| formula | space group | system | method | remark | net moment [μB/atom] | expt. |
|---|---|---|---|---|---|---|
| Ca2ScIrO6 | P21/c | - | r2SCAN meta-GGA | - | 0.20 | - |
| orthorhombic MgNi₂O₄ | No. 63 | - | r2SCAN+U | - | 0.29 | - |
| cubic vanadium monoxide | - | - | PBE+D3 | in its own antiferromagnetic order | 0.00 | - |
| Sr3La2Co4FeO15 | R3m | - | r2SCAN meta-GGA | - | 0.48 | - |
| trigonal PbUTaS₆ | No. 163 | - | r2SCAN+rVV10 | - | 0.00 | - |
| orthorhombic TiAg | No. 51 | - | HISS | - | 0.85 | - |
| hexagonal Mn₂Ge | No. 194 | -3% uniaxial strain along [0001], other dimensions held | r2SCAN meta-GGA | - | 1.79 | - |
| MnPt12Al3 | P4/mmm | - | r2SCAN meta-GGA | - | 0.00 | - |
| rhombohedral Hf₂Mn₃Fe | No. 166 | - | r2SCAN meta-GGA | - | 0.00 | - |
| tetragonal barium diselenide (BaSe₂) | No. 140 | - | r2SCAN+rVV10 | - | 0.00 | - |
| monoclinic Pb₂As₃O₆Br | No. 11 | - | r2SCAN+rVV10 | - | 0.00 | - |
| orthorhombic Sc₅In₂Bi₂ | No. 64 | - | r2SCAN+rVV10 | - | 0.09 | - |
| orthorhombic RePt₂ | No. 71 | - | r2SCAN meta-GGA | - | 0.00 | - |
| trigonal NiCo₃S₄ | No. 164 | - | r2SCAN+rVV10 | the magnetic order is undecided | 0.00 | - |
| Cu2ZnSnO4 | P2/c | - | r2SCAN+rVV10 | - | 0.00 | - |
| orthorhombic LiSc₂O₃ | No. 63 | - | r2SCAN meta-GGA | - | 0.00 | - |
| spinel ZnCr₂Se₄ | - | - | HSE06+D3 | D3 may have made this false | 0.86 | saturation moment per atom 0.8571 μB (spinel, 2 K, magnetisation) |
| trigonal manganese silicon telluride (Mn₃Si₂Te₆) | No. 163 | - | HSE06 hybrid DFT | not the ground state | 1.36 | - |
| orthorhombic Fe₅Ni₆Rh | No. 65 | - | r2SCAN meta-GGA | - | 1.65 | - |
| cubic tin (Sn) | No. 221 | - | r2SCAN meta-GGA | - | 0.00 | - |
| Li17MnHfTa17O36 | Cm | - | r2SCAN meta-GGA | the magnetic order is undecided | 0.07 | - |
| trigonal Na₂PtCuSn₂ | No. 156 | - | r2SCAN meta-GGA | - | 0.00 | - |
| Ru2AlSi2 | I4/mmm | - | r2SCAN meta-GGA | - | 0.20 | - |
| trigonal KMgPuBr₆ | No. 163 | - | r2SCAN+rVV10 | - | 0.56 | - |